Simulation summary

| crystal | space group | case | method | remark | result | experimental value |
|---|---|---|---|---|---|---|
| Nb3Ba on amorphous HfO2 | - | - | r2SCAN with HSE06 band edges | a learned potential made the glass; doubtful | Schottky barrier Φ_p 4.60 eV | - |
| monoclinic C₁₃H₁₄ClN₃O₂ | #4 | - | r2SCAN+rVV10 | - | m_e* 7.40 m_e | - |
| triclinic C₁₃H₁₀O₃ | #2 | - | r2SCAN+rVV10 | - | electron DOS effective mass 11 m_e; conduction-band effective DOS at 300 K 9.5e+20 per cm³; energy separation to the next conduction band 0.01 eV; hole eff. mass 8.2 m_e; DOS effective mass m*_DOS (holes) 12 m_e; effective density of states in the valence band at 300 K 9.9e+20 per cm³ | - |
| tetragonal AuCu₁₅Pt₄ | #123 | - | r2SCAN | - | bare plasma frequency ω_pl 6.16 eV; rms electron group velocity at E_F 7.70 ×10⁵ m/s; ρλ 10.8 ×10⁻¹⁶ Ω m²; lowest plasma frequency ω_p 5.96 eV; largest intraband plasma frequency 6.25 eV; ρλ along the most favorable axis 10.4 ×10⁻¹⁶ Ω m² | - |
| BaTm2O4 | Pnma | - | r2SCAN | - | electron m* (∥ b) 0.35 m_e; electron effective mass along c 0.90 m_e; electron effective mass along a 1.1 m_e | - |
| rhombohedral MgTiO₃ (magnesium titanium trioxide) | #148 | R-3 chemical order, 62% hetero-pairs | SCAN+rVV10 | doubtful: it includes the strain energy of another functional's geometry | formation energy from the elements -3.29 eV per atom | MgTiO3 (geikelite, R-3): formation enthalpy = -1572.8 kJ/mol, or -3.2602 eV/atom (298.15 K) |
| chalcopyrite-type zinc tin antimonide | - | - | GAM | - | lowest Γ-point phonon frequency excluding acoustic modes (imaginary reported as negative) 49.99 cm⁻¹ | - |
| monoclinic AgCo₃H₂O₁₂P₃ | #15 | - | r2SCAN+U | - | E_VBM − E_VBM(opposite spin) 0.02 eV; CBM offset between the two spin channels 0.12 eV | - |
| monoclinic CoRu₅Sn₆ | #12 | - | SevenNet-l3i5 (machine-learned potential) | without LO-TO splitting | ω_max(Γ) 234 cm⁻¹ | - |
| tetragonal Al₃Pd₁₂Zr | #123 | - | r2SCAN | - | Pd–Al nearest-neighbor distance 2.69 Å; nearest-neighbour spacing d(Pd–Pd) 2.73 Å; Zr–Pd nearest-neighbor distance 2.78 Å | - |
| orthorhombic F₃H₂Li | #62 | - | r2SCAN+rVV10 | without LO-TO splitting | ω_max(Γ) 2860 cm⁻¹ | - |
| triclinic Ag₄Au₅Ga | #2 | - | r2SCAN | - | Au–Ga nearest-neighbor distance 2.81 Å; Ag–Au nearest-neighbor distance 2.85 Å | - |
| monoclinic AgF₆GaK | #5 | - | r2SCAN | - | m_e* 18.00 m_e | - |
| monoclinic KP₂S₇Y | #14 | - | r2SCAN | - | P–S nearest-neighbor distance 2.01 Å; Y–S nearest-neighbor distance 2.78 Å; K–S nearest-neighbor distance 3.27 Å | - |
| Mg3Se2S | Cc | S vacancy | DD-RSH-CAM | further charges may be stable | trap level E_t − E_v (+2/0) 2.71 eV; trap depth E_c − E_t (+2/0) 2.10 eV; trap level E_t − E_v (0/-1) 4.60 eV; trap depth E_c − E_t (0/-1) 0.21 eV | - |
| Ca3Cu4Ge4 | Immm | - | r2SCAN+rVV10 | - | computed band gap E_g 0.00 eV | - |
| monoclinic SOCl₂ (sulfurous oxychloride) | #11 | - | HSE06+D3(BJ) | - | computed minimum direct band gap 4.969 eV | - |
| triclinic C₁₈H₁₀O₄ | #2 | - | r2SCAN+rVV10 | - | E(VB) − E(VB−1) 1.54 eV | - |
| monoclinic In₃Pm₂PrTe₆ | #12 | - | HSE06 | 4f levels left out | computed band gap E_g 0.12 eV | - |
| In5As3P2 | R3m | - | HSE06 | - | computed minimum direct band gap 0.73 eV | In5As3P2 (alloy, F-43m): band gap = 0.79 eV (film, 77 K, photoluminescence) |
| tetragonal Au₂Ho | #139 | - | revTPSS | - | cell volume per atom 19.9 Å³/atom | volume = 20.15 Å³/atom (diffraction) |
| GeSb2Te4 | R3m | at 300 K | r2SCAN+rVV10 | - | median speed of the phonons responsible for heat conduction along the hardest heat-flow direction 0.96 km/s; median phonon lifetime (heat-carrying modes, minimum-κ direction) 37 ps | - |
| monoclinic Ag₃RbS₂ | #12 | - | r2SCAN | - | Ag–S nearest-neighbor distance 2.46 Å; Rb–S nearest-neighbor distance 3.39 Å | - |
| tetragonal Ca₅Cu₂In | #140 | - | r2SCAN | - | Ca 3d partial density of states at the Fermi level per eV per Ca atom 0.41; Cu 3d partial density of states at the Fermi level per eV per Cu atom 0.044; In 5s partial density of states at the Fermi level per eV per In atom 0.018; In 5p partial density of states at the Fermi level per eV per In atom 0.77 | - |
| cubic AlIr₇ | #225 | - | r2SCAN | - | R(450 nm) 71 %; R(550 nm) 70 %; R(633 nm) 71 %; R(650 nm) 71 % | - |
| trigonal Ga₄In₂Ni₂Pt | #164 | - | r2SCAN | - | cell volume per atom 17.1 Å³/atom | - |
| triclinic Cr₂O₂₄P₆SnTi₃ | #1 | 119Sn Mössbauer spectrum | r2SCAN | - | Sn Mössbauer isomer shift with respect to CaSnO₃ or SnO₂ -0.21 mm/s; ΔE_Q(Sn) 0.49 mm/s; principal EFG component V_zz at the Sn site -5.68 ×10²¹ V/m²; EFG asymmetry parameter η at the Sn site 0.49 | - |
| tetragonal Ga₄V₂Zr | #139 | - | r2SCAN | - | modulus of rigidity (G) 94.9 GPa; Young's modulus E 227 GPa; Poisson's ratio 0.20; ρ_calc 7.21 g/cm^3; bulk modulus B 125 GPa; universal elastic anisotropy (A_U) 0.32 | - |
| cubic AcCd | #221 | - | r2SCAN | - | J_s 0.044 T; spin polarization at the Fermi level 29 % | - |
| tetragonal Ge₂LaMnRu | #119 | - | r2SCAN | - | R(450 nm) 46 %; R(550 nm) 49 %; R(633 nm) 50 %; R(650 nm) 51 % | - |
| tetragonal MoO₆Sr₂Ti | #123 | - | HSE06 | doubtful: a missing or small moment may come from starting with too little spin, or none | computed band gap E_g 0.00 eV | - |
| monoclinic C₇H₁₂N₄O₃S | #4 | - | r2SCAN+rVV10 | - | cell volume per atom 9.0 Å³/atom | - |